First-principles data

| crystal | symmetry | case | functional | volume per atom [Å^3/atom] | experiment |
|---|---|---|---|---|---|
| 3C-SiC | F-43m | at 20 GPa | Tersoff (force field) | 9.6 | SiC (F-43m) at ambient pressure: volume 10.35 Å³/atom (diffraction) |
| Ir2CoAl | Fm-3m | - | DFT-r2SCAN | 13.2 | - |
| BeP2O6 | P2_1/c | - | r²SCAN+rVV10 | 15.4 | BeP2O6 (C2221): volume 12.13 Å³/atom (diffraction) |
| CsMoP2O7 | P2_1/c | - | r²SCAN+U | 15.2 | - |
| BaPdAs | P6_3/mmc | - | r²SCAN+rVV10 | 25.8 | - |
| B3As2Bi | P3m1 | - | DFT-PBEsol | 15.7 | - |
| wurtzite InN | P6_3mc | ε_biax = -3% in the (0001) plane | PBE+D4 | 15.3 | unstrained InN (P63mc): volume 15.39 Å³/atom (diffraction) |
| Li7Mg4Cu7Sb2 | P-3m1 | - | DFT-r2SCAN | 16.3 | - |
| BiCu3S3 | R-3 | - | DFT-r2SCAN | 18.6 | BiCu3S3 (P212121): volume 19.26 Å³/atom (diffraction) |
| Tl3(OH)2Cl | Cm | - | vdW-DF-cx | 18.8 | - |
| VIr8 | I4/mmm | - | DFT-PBE | 14.3 | - |
| wurtzite CdSe | - | 3 GPa | DFT-PBEsol | 26.8 | CdSe (P63mc) at ambient pressure: volume 28.05 Å³/atom (diffraction) |
| δ-TiH2 | Fm-3m | - | DFT-PBE | 7.2 | volume 7.25 Å³/atom (diffraction) |
| delta3-MoN | - | - | DFT-PBE | 10.1 | volume 10.01 Å³/atom (diffraction) |
| NaYZnSe3 | R3m | - | r²SCAN+rVV10 | 24.4 | - |
| Mg10Pd9Au2 | I4mm | - | DFT-r2SCAN | 16.0 | - |
| CsInH2 | Cmcm | no spin | DFT-r2SCAN | 26.6 | - |
| ZnIn2Te2Se2 | Fmm2 | - | DFT-r2SCAN | 31.1 | - |
| Na3BiO4 | Cmmm | - | DFT-r2SCAN | 12.9 | Na3BiO4 (P2/c): volume 13.08 Å³/atom (diffraction) |
| NiPd3 | R-3m | - | DFT-r2SCAN | 14.1 | - |
| K2W3O9(TeO3) | P21/c | - | DFT-r2SCAN | 15.1 | volume 15.08 Å³/atom (diffraction) |
| EuGa2H2 | P-3m1 | - | DFT-r2SCAN | 14.7 | - |
| NaPtGa | Pnma | - | DFT-r2SCAN | 18.6 | - |
| yuanjiangite (AuSn) | - | ε_biax = +1.6% in the (11-20) plane | PET-MAD-S 1.6 (machine-learned potential) | 23.2 | unstrained AuSn (P63/mmc): volume 22.35 Å³/atom (diffraction) |
| A15 Ti3Pt | - | - | DFT-r2SCAN | 15.8 | volume 15.91 Å³/atom (diffraction) |
| TiCuAl2 | P4/mmm | - | PW91 | 14.8 | - |
| AgBiOSe | P4/nmm | - | DFT-HSE06 | 19.0 | - |
| NaRh2Si2 | I4/mmm | - | DFT-r2SCAN | 16.1 | - |
| Dy4TiS6 | C2/m | - | DFT-r2SCAN | 21.8 | - |
| alpha-Ti | P6_3/mmc | 15 GPa | GFN1-xTB (tight binding) | 16.8 | Ti (P63/mmc) at ambient pressure: volume 17.66 Å³/atom (diffraction) |
| HfNbC2 | P-6m2 | - | PET-OMAD-S (machine-learned potential) | 12.0 | - |
| H2SiO | I4_1 | - | r²SCAN+D4 | 12.7 | - |